DFT results

- manganese(II) nitrate in Pa-3: r2SCAN+U vibrational free energy at 50 K 102 meV/atom, vibrational free energy at 100 K 100 meV/atom, vibrational free energy at 200 K 88 meV/atom, vibrational free energy at 298 K 70 meV/atom, vibrational free energy at 600 K -15 meV/atom, vibrational free energy at 1000 K -176 meV/atom
- SrLaPt10 in Pmmm: r2SCAN EFG Vzz (Sr) 7.07 ×10²¹ V/m², electric field gradient asymmetry η at the strontium nucleus 0.03, magnitude of the Sr quadrupole coupling constant 52.1 MHz, highest NQR transition frequency for Sr 8.69 MHz, EFG Vzz (La) 14.1 ×10²¹ V/m², electric field gradient asymmetry η at the lanthanum nucleus 0.05
- InBi4 in C2/m: r2SCAN+rVV10 width of the hyperbolic region 0.00 eV, absorptive part ε2 of the interband dielectric function averaged from 800 to 2500 nm 71
- Pt3Zn in Cmmm: HSEsol+SOC near-Fermi-level density of states (DOS, window half-width ≈ 0.2 eV) 0.518 states/eV per atom, ⟨vF⟩ 5.877 10⁵ m/s
- VMoIrSi in F-43m: r2SCAN elastic constant C11 449 GPa, elastic constant C12 185 GPa, elastic constant C44 98.7 GPa
- Bi3MnO7 in Pm: r2SCAN+U shifted to the HSE06 gap index of refraction at 589 nm approximately perpendicular to the bc-plane 2.48, refractive index at 7° from [001] at a wavelength of 589 nm 2.85, refractive index nb at 589 nm 3.01
- Hg2GeSiP4 in I-4: r2SCANh magnetic moment per atom 0.00 μB/atom
- AlSnSe2 in I4/mcm: r2SCAN+rVV10 width of the hyperbolic region 0.63 eV, absorptive part ε2 of the interband dielectric function averaged from 800 to 2500 nm 5.6
- Sn7Ge in Cm, at 4 GPa: PBEsol V/N 30.8 Å^3/atom
- iron(II) ultraphosphate in P-1: r2SCAN+U V/N 12.8 Å^3/atom; vs observed: volume = 12.67 Å³/atom (293 K, diffraction)
- InGaAlSb3 in Cc: HSE06 maximum zone-centre vibrational frequency of the computational cell 314.9 cm^-1
- Ba4Zr3TiO12 (101) surface in P4/mmm, terminated by O (out of BaO) over TiO (out of TiO2), O (out of BaO), ZrO (out of ZrO2) and BaO, from the bulk band edges: HSE06 surface IP 6.96 eV
- BaMnNiP2 in I-4m2: r2SCAN (remark: metallic, and in good metals electrons carry most of the heat) ratio of bulk to shear moduli (K/G) 1.73, longitudinal speed of sound 4.75 km s⁻¹, shear-wave speed cs 2.71 km s⁻¹, mean sound velocity vm 3.02 km s⁻¹, characteristic Debye temperature Θ 334 K, κph,min 0.78 W m-1 K-1
- RbMgMoCl6 in P312: r2SCAN+U+rVV10 conduction-band effective mass 6.90 m_e
- Ti2SnS in R3m: r2SCAN average QTAIM charge of Ti 1.29 e, average QTAIM charge of Sn -0.90 e, average QTAIM charge of S -1.68 e
- In5Br3Cl2 in C2/m: HSE06 calculated Eg^dir 1.47 eV, calculated band gap with SOC 1.43 eV
- LaY2Ru2 in P4/mbm: r2SCAN absorptive part of the interband relative permittivity at 0.5 eV 32, absorptive part of the interband relative permittivity at 0.75 eV 40, absorptive part of the interband relative permittivity at 1 eV 48, absorptive part of the interband relative permittivity at 1.25 eV 47, absorptive part of the interband relative permittivity at 1.5 eV 40, absorptive part of the interband relative permittivity at 2 eV 26
- La3AlO6 in Cmc21, point defect Mg_La, site 8b, x/a = 0.19, y/b = 0.39, z/c = 0.04: r2SCAN with HSE06 band edges (remark: further charges may be stable) emission FWHM at room temperature for electron capture in charge state 0 0.80 eV
- C6H4INS2 in P212121: r2SCAN+rVV10 magnitude of the I quadrupole coupling constant 343 MHz, highest NQR transition frequency for I 99.6 MHz
- Be2PN3 in Cmc21, point defect C_N, position 4a, x/a = 0, y/b = 0.35, z/c = 0.86: r2SCAN with HSE06 band edges emission FWHM at room temperature for electron capture in charge state 0 0.72 eV
- Rb6Te2O9 in C2/c: r2SCAN average QTAIM charge of Rb 0.86 e, average QTAIM charge of Te 3.13 e, average QTAIM charge of O -1.27 e
- BaRuAgP in P4/nmm: r2SCAN absorptive part of the interband relative permittivity at 0.5 eV 31, absorptive part of the interband relative permittivity at 0.75 eV 29, absorptive part of the interband relative permittivity at 1 eV 28, absorptive part of the interband relative permittivity at 1.25 eV 16, absorptive part of the interband relative permittivity at 1.5 eV 13, absorptive part of the interband relative permittivity at 2 eV 13
- DyZn12 in I4/mmm: r2SCAN optical absorption per unit volume of a small spherical particle in water between 400 and 700 nm 8.0 μm²/μm³, optical absorption per unit volume of a small spherical particle in water between 700 and 1350 nm 3.9 μm²/μm³
- La4Bi2S9 (001) surface in Pnma, terminated by S over Bi, from the bulk band edges: HSE06 surface EA 3.59 eV
- Ni5(TeO3)4Br2 in C2/c: r2SCAN+U+rVV10 hole effective mass mh* at 11° from the (001) normal 1.4 m_e, b-axis hole effective mass 5.3 m_e, hole effective mass at 11° from the a axis 8.1 m_e
- HoRuB2 in Pnma: r2SCAN Ho 5d PDOS at EF (states/eV/Ho atom) 0.41, Ru 4d PDOS at EF (states/eV/Ru atom) 1.27, B 2p PDOS at EF (states/eV/B atom) 0.31
- Be2GeSiP4 in I-4, point defect O_P: r2SCAN with HSE06 band edges ZPL position for electron capture by a center of charge +1 1.00 eV, Franck–Condon relaxation energy on electron trapping by the +1 charge state 0.34 eV, average vibrational quantum for electron capture by a centre of charge +1 35 meV, lower limit on the Huang–Rhys factor for electron capture by a center of charge +1 10.0, classical activation energy for non-radiative electron capture by a centre of charge +1 0.32 eV, luminescence band maximum for radiative capture of an electron by the defect with charge +1 0.66 eV
- TiW2Co in Imm2: HSE06 magnetic moment per atom 0.42 μB/atom
- Zr2Ni2InBi in I-42d, holes: HSE06+SOC (S²σ/τ)_max at room temperature 16 ×10¹⁰ W/(m K² s), (S²σ/τ)_max at T = 600 K 38 ×10¹⁰ W/(m K² s), (S²σ/τ)_max at T = 900 K 54 ×10¹⁰ W/(m K² s)
- Ag3Zn5 in Cmmm: r2SCAN optical absorption per unit volume of a small spherical particle in water between 400 and 700 nm 13 μm²/μm³, optical absorption per unit volume of a small spherical particle in water between 700 and 1350 nm 3.2 μm²/μm³
- Ca2Pd4ZnSn3 in P-4m2: r2SCAN density of states at the Fermi level with spin-orbit coupling 0.46 per eV per atom
- Y4MnRe5Ni2Si8 in I-42m: SevenNet-l3i5 (machine-learned potential) bulk modulus B 152 GPa